Values from experiment

## NbC (Fm-3m, 8 atoms per cell, before irradiation)
Measured results
volume of the conventional unit cell: 89.37 Å³

## Cs2PbCl6 (Fm-3m, 36 atoms per cell, experimental value quoted from earlier work)
Measured results
volume of the conventional unit cell: 1130 Å³

## CH7O3N5 (P-1, 32 atoms per cell, 296 K, diffraction)
Measured results
volume of the conventional unit cell: 290.7 Å³

## VC (NaCl type, Fm-3m, Z = 4, stoichiometric composition)
Measured results
volume of the conventional unit cell: 72.41 Å³

## Cu2O (cuprite, Pn-3m, 6 atoms per cell)
Measured results
volume of the conventional unit cell: 77.77 Å³

## LiMgP (antifluorite type, F-43m, 12 atoms per cell)
Measured results
volume of the conventional unit cell: 218.2 Å³

## Eu (Im-3m, 2 atoms per cell, diffraction)
Measured results
volume of the conventional unit cell: 97.72 Å³

## Hf2Cu (I4/mmm, 6 atoms per cell, X-ray powder diffraction)
Measured results
volume of the conventional unit cell: 111.8 Å³

## CuBr (γ, F-43m, Z = 4, 298 K)
Measured results
volume of the conventional unit cell: 184.2 Å³

## Ta5Sb4 (I4/m, Z = 2, 293 K, diffraction)
Measured results
volume of the conventional unit cell: 371.1 Å³

## Rh3Bi14 (orthorhombic Fddd, Fddd, 136 atoms per cell, powder XRD refinement)
Measured results
volume of the conventional unit cell: 3800 Å³

## V2FeAg3O8 (C2/c, 56 atoms per cell, 293 K, diffraction)
Measured results
volume of the conventional unit cell: 719.3 Å³